Computed values

* CePtSi (P-6m2): DFT (r2SCAN) atomic volume 21 A^3/atom
* WCaO4 (I41/a, #88): r2SCAN+rVV10 highest Γ-point phonon frequency without LO–TO splitting 927 cm⁻¹, frequency of the most intense Raman mode in the 120–400 cm⁻¹ range 336 cm⁻¹, dS/dΩ of the strongest Raman line within 120–400 cm⁻¹ 138.4 10⁻⁹ per cm and steradian, combined scattering efficiency of all Raman peaks from 120 to 400 cm⁻¹ (longitudinal optical phonons omitted) 358.7 10⁻⁹ per cm and steradian, Raman area ratio A_peak/A_total (strongest peak within 120–400 cm⁻¹ over full spectrum) 15 % [observed: highest zone-centre phonon 910 cm⁻¹ (spontaneous Raman)]
* beta-HgS (F-43m): DFT-PBEsol atomic volume 25 A^3/atom [observed: volume 25.05 Å³/atom (diffraction)]
* B2NP (P3m1, #156), +2.4% [1-100] uniaxial strain, lateral dimensions fixed: WC theoretical electronic band gap 0.3 eV
* Hf3TiO8 (Fmm2): r2SCANh magnetic moment 0.0 Bohr magnetons per atom
* Bi3NF6 (Pbcm, #57), compare: mixture: PBEsol against the same mixture formation energy with respect to competing phases (PBEsol) 103 meV/atom
* MoSSe (Cm, #8), two-dimensional (2D) nanosheet, 2-layer stack: r2SCAN+D3(BJ) energy of cleavage 0.4 J m-2
* LiNaSbBr4 (I-4m2, #119): r2SCAN+rVV10 ΔH_f -1.1 eV atom⁻¹
* RhAgCu2 (P3m1): DFT-PBEsol atomic volume 13 A^3/atom
* CdSrK2Sb2 (Pmc21, #26): DFT (r2SCAN) ΔH_f -0.8 eV atom⁻¹
* BaFe2O4 (Cc): r2SCAN+U atomic volume 17 A^3/atom [observed: BaFe2O4 (Cmc21): volume 15.40 Å³/atom (diffraction)]
* MoWTe4 (Pmn21, #31), two-dimensional (2D) nanosheet, 2-layer stack: PBE+D3(BJ) energy of cleavage 0.6 J m-2
* rock-salt AgBr (Fm-3m, #225), external pressure of 2 GPa: PET-OMAD-S (machine-learned potential) speed of sound (longitudinal, polycrystalline) 3.234 km s⁻¹, isotropic aggregate V_S 1.203 km s⁻¹, Debye temperature (elastic) 145.0 K [observed: AgBr (Fm-3m) at ambient pressure: longitudinal speed of sound 3.06 km/s (low temperature, LA phonon velocity near zone centre), Debye temperature 144 K (298 K, calorimetric, fitted to room-temperature data)]
* Cs2HgPdI6 (I4/mmm): hybrid DFT (HSE06) theoretical direct gap E_g^dir 1.69 eV
* NbTa2SrO6 (Immm, #71): DFT (r2SCAN) magnetic moment 0.0 Bohr magnetons per atom
* ZnMgSe2 (R-3m, #166), -3.6% [0001] uniaxial strain, lateral dimensions fixed: DFT-PBEsol average nearest-neighbor distance ⟨d_NN⟩ 2.635 Å, minimum distance from Mg to its nearest neighbors 2.684 Å, longest Mg bond length in the first coordination shell 2.684 Å
* Ga3Ni2Ca (P6/mmm, #191): DFT (r2SCAN) calculated density 6.43 g/cm^3, formation energy with respect to competing phases 60 meV/atom, atomisation energy per atom 3.77 eV atom⁻¹, total density of states (TDOS) at E_F 0.59 per eV per atom
* NbMoO6H (P1, #1): r2SCAN, static, by perturbation theory d_powder(ω = 0) 23.53 pm/V, directional maximum of static d_SHG for like polarizations 40.46 pm/V
* TlHg2Sr (Fm-3m, #225), wavelength: 532, thickness: 10: DFT-PBEsol minimum plasma energy over polarizations 6.43 eV, optical reflectance for 532 nm light 61 %, localized surface plasmon resonance quality factor −ε_1/ε_2 at 532 nm 0.33, lightness index L* 79, a* -4, b* value -7
* Hf4CN3 (Cmmm, #65): DFT (r2SCAN) intermediate principal plasma energy normalized to the largest 0.94
* BiPbO2Cl (Cmcm, #63): DFT (r2SCAN) ε_s 27
* NiRu (P4/mmm, #123): WC atomic volume 12 A^3/atom
* MgBa2 (I4/mmm, #139): DFT (r2SCAN) magnetic moment 0.0 Bohr magnetons per atom
* NbCa7Si2N9 (P21/m, #11): DFT (r2SCAN) calculated density 3.46 g/cm^3, formation energy with respect to competing phases -33 meV/atom, atomisation energy per atom 5.26 eV atom⁻¹